perovskite VSrO3, u: 3.3, j: 0.41, kelvin: 600 by PBEsol+DMFT on the frontier bands at 600 K, paramagnetic → paramagnetic gap from DMFT on the frontier bands 0.0 eV, mass renormalization m*/m_DFT from DMFT on the frontier bands 1.57, γ per f.u. (DMFT, frontier bands) 6.0 mJ/(mol K²), paramagnetic-state persistent on-site moment (one Cartesian component) from dynamical mean-field theory on the frontier bands 0.3 μB, instantaneous local magnetic moment along one axis from DMFT on the frontier bands 1.01 μB [lab value: VSrO3 (Pm-3m): Sommerfeld coefficient 8.2 mJ/(mol K²) (from about 0.5 to 20 K, by heat-pulse calorimetry, on a polycrystal)]